composition	volume of the conventional unit cell (lab-measured)
NiAs (NiAs type (B8), P63/mmc, 4 atoms per cell)	57.99 Å³, or 14.50 Å³ per atom
Zr6FeTe2 (P-62m, 9 atoms per cell, single crystal, single-crystal diffraction)	188.7 Å³, or 20.97 Å³ per atom
Hf (α, hcp, P63/mmc, 2 atoms per cell, 273 K)	44.38 Å³, or 22.19 Å³ per atom
K2ZnCl4 (Pna21, Z = 12, diffraction)	2403 Å³, or 28.60 Å³ per atom
H6C5N2O3 (P21/c, Z = 4, 296 K, diffraction)	640.3 Å³, or 10.01 Å³ per atom
W (A15, Pm-3n, 8 atoms per cell, 293 K)	128.6 Å³, or 16.08 Å³ per atom
Rb2MnF6 (Fm-3m, Z = 4, powder, Debye-Scherrer X-ray diffraction)	608.9 Å³, or 16.91 Å³ per atom
TaC (cubic, Fm-3m, 8 atoms per cell)	88.4 Å³, or 11.05 Å³ per atom
SrNi2P4 (Fddd, Z = 8, 90 K)	941.2 Å³, or 16.81 Å³ per atom
Ta4AlC3 (MAX phase, P63/mmc, 16 atoms per cell)	194.7 Å³, or 12.17 Å³ per atom
SnTe (rock-salt, Fm-3m, 8 atoms per cell, 300 K)	253.6 Å³, or 31.70 Å³ per atom
MoB2 (AlB2 type, P6/mmm, 3 atoms per cell)	25.08 Å³, or 8.36 Å³ per atom
Co2TiGa (L2_1, Fm-3m, 16 atoms per cell)	200 Å³, or 12.50 Å³ per atom
CuBi2O4 (P4/ncc, 28 atoms per cell, 30 K, diffraction)	418.8 Å³, or 14.96 Å³ per atom
LaNiO2 (infinite-layer tetragonal, P4/mmm, 4 atoms per cell, 300 K, powder XRD)	52.69 Å³, or 13.17 Å³ per atom
Hf6FeSb2 (P-62m, 9 atoms per cell, polycrystal, powder XRD)	184.2 Å³, or 20.47 Å³ per atom